DFT results

compound  space group  case  experimental value  method  remark  result
Cu2Ca2Sr  P4/mbm  -  -  r2SCAN  -  ρλ along the worst axis 22.7 ×10⁻¹⁶ Ω m²
Ti2Y2O5Te2  I4/mmm  temperature: 300 K  -  r2SCAN+rVV10  -  v_median of heat carriers along the axis of largest κ 2.2 km/s; median lifetime of heat-carrying phonons along the direction of highest thermal conductivity 10 ps
CaHg2Cd2O4(OH)Cl  P63mc  -  -  HSE06+D3  -  volume per atom 16.1 Å³ per atom
CuAu-ordered CuInTe2  P-4m2  -  -  r2SCAN+SOC  The undoped crystal's own electrons and holes change the coefficient by 10 μV/K or more up to 10¹⁸ per cm³ at 300 K, up to 10¹⁹ at 600 K and up to 10²⁰ at 900 K, and the second set's often at heavier doping and lower temperature too. Those values, of which some even have their sign reversed, hang on the gap, and on giving electrons and holes the same relaxation time. r2SCAN usually makes a gap too narrow. HSE06 gives these bands a gap of 0.63 eV  intrinsic σ/τ at room temperature 0.023 ×10¹⁸ per Ω m s; intrinsic σ/τ at 600 K 0.51 ×10¹⁸ per Ω m s; intrinsic σ/τ at 900 K 1.9 ×10¹⁸ per Ω m s
In4HgP4S  R3m  -  -  HSE06+SOC  -  intrinsic carrier concentration at 600 K 1.5e+14 cm^-3; intrinsic carrier concentration at 900 K 1.3e+16 cm^-3
GaAsP (P fraction 0.0625)/In0.125Ga0.875As0.625P0.375 interface, pseudomorphic on GaAs(001)  -  -  -  HSE06+SOC  -  barrier height for electrons going from GaAs0.9375P0.0625 to In0.125Ga0.875As0.625P0.375 0.030 eV; barrier height for holes going from GaAs0.9375P0.0625 to In0.125Ga0.875As0.625P0.375 0.102 eV; theoretical energy gap of GaAs0.9375P0.0625 1.354 eV; theoretical energy gap of In0.125Ga0.875As0.625P0.375 1.486 eV
TaBi3O7  P-1  Ta_i  -  HSE06  -  charge-state transition level (+5/+4) referenced to the VBM 2.45 eV; charge-state transition level (+5/+4) under the CBM 1.28 eV; charge-state transition level (+4/+3) referenced to the VBM 2.56 eV; charge-state transition level (+4/+3) under the CBM 1.17 eV; charge-state transition level (+3/+1) referenced to the VBM 2.56 eV; charge-state transition level (+3/+1) under the CBM 1.16 eV
Al4Fe3Mn  P4/mmm  -  -  r2SCAN+DMFT at 600 K with a fixed double counting  -  daylight transmittance of a 10 nm film of the metal from dynamical mean-field theory 30 %; paramagnetic gap from the DMFT optics calculation 0.0 eV; conductivity spectral weight from 0 to 0.5 eV in DMFT, normalised to its band-theory value 50 %; absorption coefficient at a wavelength of 5000 nm from dynamical mean-field theory 30.8 per μm; reflectivity at 5000 nm (DMFT) 85 %; share of incident solar energy absorbed by a flat surface in DMFT 43.5 %
Sr4N2HI  R-3m  -  -  r2SCAN  -  energy above the ground-state hull 12 meV per atom; cohesive energy 3.57 eV atom⁻¹; crystallographic density D_x 4.50 g/cm^3; heat of formation with spin-orbit effects included -1.019 eV atom⁻¹
Hg2Ba  Imma  -  -  PET-MAD-S 1.6 (machine-learned potential)  -  volume per atom 31.5 Å³ per atom
iron pyroborate (Fe2B2O5)  P-1  -  a = 3.239, b = 6.168, c = 9.387 Å (single crystal, single-crystal X-ray diffraction, on the paper's own axes)  vdW-DF-cx  -  lattice parameter a 3.072 Å; unit-cell edge length b 6.480 Å; unit cell dimension c 8.835 Å; interaxial angle alpha 102.51 deg; unit-cell angle β 87.97 deg; lattice angle γ 94.78 deg
MgCd3SeTe3  P3m1  -  -  HSEsol  -  lowest zone-center optical phonon frequency (negative if imaginary) 25.67 1/cm